Crystal & Space group & System & Functional & Result & experimental value \\
\hline
Zn2Sn2SbP3 & C2 & calculated at 300 K & r²SCAN+rVV10 & κ_ph 18 W/(m K); phonon thermal conductivity of the isotopically pure crystal 20 W/(m K); lattice thermal conductivity at a grain size of 100 nm 6.4 W/(m K); phonon thermal diffusivity 12 mm²/s; ρc_v 1.56 MJ/(m³ K); C_v-weighted anharmonic phonon linewidth as % of frequency 0.52 & - \\
Na3Cr2PaSe6 & C2/m & - & DFT (r2SCAN) & mean energy of the filled selenium 4p states measured from the Fermi level -3.52 eV & - \\
TlInGa2Br8 & I-4m2 & - & r²SCAN+rVV10 & E_above_hull 41 meV atom⁻¹; atomization energy per atom 2.82 eV per atom; D_calc 4.18 g/cm^3; E_form (SOC) -0.887 eV per atom & - \\
Co2NiSi2 & P3m1 & - & PET-OMat-S (machine-learned potential) & E_form -0.11 eV per atom & - \\
NaPuSn2Br8 & P-1 & - & r²SCAN+rVV10 & energy separation to the next valence band of the same spin 0.08 eV; energy spacing ΔE between the α- and β-spin valence-band tops 0.49 eV & - \\
CsLiPaSe3 & Cmcm & - & r²SCAN+rVV10 & magnetization M 0.00 Bohr magnetons per atom & - \\
Ag2CuAsSe4 & I-4 & - & DFT (r2SCAN) & lattice parameter a 5.971 Å; c 10.92 Å; D_calc 5.715 g/cm^3; average nearest-neighbour interatomic distance 2.453 Å & - \\
PmPo & Fm-3m & - & r²SCAN+rVV10 & bulk modulus B 59 GPa & - \\
Ba2SrFeO6 & I4/m & (100) face, 8.8 Å thick & PBEsol+DMFT & highest long-lived on-site d-electron moment in the paramagnetic (PM) phase 2.936 μ_B; largest unscreened (instantaneous) d-shell local moment 3.190 μ_B & - \\
RuAgF6 & P-31c & at a pressure of 20 GPa & hybrid DFT (HSE06) & average volume per atom 11.1 Å3/atom & - \\
Ca2ZnAsP & Cmc2_1 & calculated at 600 K & DFT (r2SCAN) & κ_L along a in a single 100 nm grain 1.8 W/(m K); b-axis κ_ph within one 100 nm crystallite 0.85 W/(m K); lattice thermal conductivity κ_L of an individual 100 nm crystallite along the c axis 1.2 W/(m K) & - \\
NaSn2As2 & R-3m & - & DFT (r2SCAN) & lattice parameter a 4.027 Å; c 27.65 Å; D_calc 5.263 g/cm^3; average nearest-neighbour interatomic distance 2.769 Å & a = 4.004, c = 27.594 Å (trigonal layered, SnAs bilayers, hexagonal setting, powder XRD) \\